Computed values

Formula & Space group & Case & experimental value & Method & V/N [Å³ per atom] \\
\hline
MgAg$_{2}$SnSSe$_{3}$ & Cm & - & - & HSE06 & 26.7 \\
chalcopyrite CuBS$_{2}$ & - & - & - & HSE06 & 14.2 \\
Hf$_{6}$C$_{5}$O & C2/m & - & - & r²SCAN & 12.4 \\
PdAl$_{2}$ & Fm$\bar{3}$m & P = 8 GPa & - & HISS+SOC & 16.1 \\
AuAlS$_{2}$ & Pccm & - & - & r2SCAN+rVV10 & 22.1 \\
ZnBe3Te4 & C2 & - & - & r²SCAN & 24.0 \\
ZrSnSe$_{2}$Te$_{2}$ & P$\bar{3}$m1 & (0001) in-plane biaxial strain of -1.5% & - & r2SCAN+D3(BJ) & 28.5 \\
KNa$_{2}$CuBr$_{4}$ & Cmcm & - & - & r2SCAN+rVV10 & 26.8 \\
Nb$_{3}$VC$_{2}$P$_{2}$ & P3m1 & - & - & r²SCAN & 13.0 \\
MgZr(BO$_{3}$)$_{2}$ & R$\bar{3}$ & - & - & r²SCAN & 9.9 \\
Cs4F3Br & Pmmm & - & - & r²SCAN & 33.3 \\
ordered Mg$_{0.25}$Cd$_{1.75}$Si & P$\bar{4}$3m & - & - & r²SCAN & 21.8 \\
Rb$_{2}$CdF$_{4}$ & I4/mmm & (001) in-plane biaxial strain of -0.8% & - & r²SCAN & 19.1 \\
CsCuSc2S4 & Cmcm & - & - & r²SCAN & 21.9 \\
Li$_{2}$SnGeSeS$_{3}$ & Cm & - & - & GGA-PBEsol & 21.2 \\
La2YScO6 & P-6m2 & - & - & HSE06 & 19.5 \\
ZnAl$_{4}$As$_{4}$Te & R3m & - & - & optB86b-vdW & 24.3 \\
Ca$_{2}$FeAlO$_{5}$ & Ima2 & - & - & r2SCAN+U & 12.0 \\
LiBrF$_{6}$ & R$\bar{3}$m & - & - & HSE06 & 17.5 \\
TmRu$_{4}$B$_{4}$ & I4$_{1}$/acd & - & - & r²SCAN & 11.4 \\
Na$_{2}$Ba$_{3}$O$_{4}$ & R$\bar{3}$m & - & - & r2SCAN+rVV10 & 18.6 \\
Na4OBrI & I4mm & - & - & r²SCAN & 23.0 \\
CdHfN$_{2}$ & I4$_{1}$/amd & - & - & SG4 & 12.5 \\
Li6UO6 & R-3m & - & volume = 11.35 Å³/atom (diffraction) & r²SCAN & 11.4 \\
Y$_{3}$ScRu$_{8}$ & R3m & - & - & r²SCAN & 17.3 \\
Sc5Si3 & P63/mcm & - & - & HSEsol & 19.1 \\
Au$_{5}$InSi & P4/mmm & - & - & r²SCAN & 18.1 \\
Ac$_{2}$Lu$_{2}$Te$_{5}$S & Cm & - & - & GGA-PBEsol & 31.4 \\
MgBeTe$_{2}$ & I$\bar{4}$2d & - & - & r²SCAN & 27.8 \\
CuAgZn$_{6}$ & P4/mmm & - & - & r²SCAN & 13.9 \\
SrScAgTe$_{3}$ & Cmcm & - & - & GGA-PBEsol & 27.9 \\
Ag$_{0.25}$Cd$_{0.75}$S & P6$_{3}$mc & random substitutional alloy & - & r2SCAN+rVV10 & 24.4 \\